[DFT (r2SCAN)] RbTmBeS3 (Cmcm): atomic volume = 24 Å3/atom
[DFT-PBEsol] ZnSnGePAs (P1): atomic volume = 21 Å3/atom
[r²SCAN+rVV10] PtF4 (Cmce): atomic volume = 12 Å3/atom [measured: PtF4 (Fdd2): volume = 12.71 Å³/atom (293 K, diffraction)]
[DFT-PBEsol] La2Sc2AlN5 (R3m): atomic volume = 13 Å3/atom
[hybrid DFT (HSE06)] Sc2CoIn (P4/mmm), (100) plane strained biaxially by -1%: atomic volume = 19 Å3/atom
[DFT (r2SCAN)] LaMg2ScO5 (Cmcm): atomic volume = 12 Å3/atom
[DFT (r2SCAN)] LiCdScF6 (P-31c): atomic volume = 13 Å3/atom
[r²SCAN+rVV10] CaO2 (P3121): atomic volume = 13 Å3/atom
[r²SCAN+D3(BJ)] NbZr2Te3SSe2 (Cm): atomic volume = 27 Å3/atom
[MS-B86bl] Fe2AlSi (P4/mmm): atomic volume = 11 Å3/atom
[OFR2] ilmenite CdSnO3 (R-3), +1.5% uniaxial strain along [11-20]: atomic volume = 13 Å3/atom
[DFT (r2SCAN)] V6WAl (Amm2): atomic volume = 14 Å3/atom
[r²SCAN+rVV10] Y5Sb4 (P63/mcm): atomic volume = 27 Å3/atom
[r²SCAN+rVV10] CrTeBr (I41md): atomic volume = 26 Å3/atom
[DFT (r2SCAN)] Zn4SSe3 (P3m1), at 3 GPa: atomic volume = 21 Å3/atom
[r²SCANh] BiPS4 (Ibca): atomic volume = 25 Å3/atom [measured: volume = 24.13 Å³/atom (diffraction)]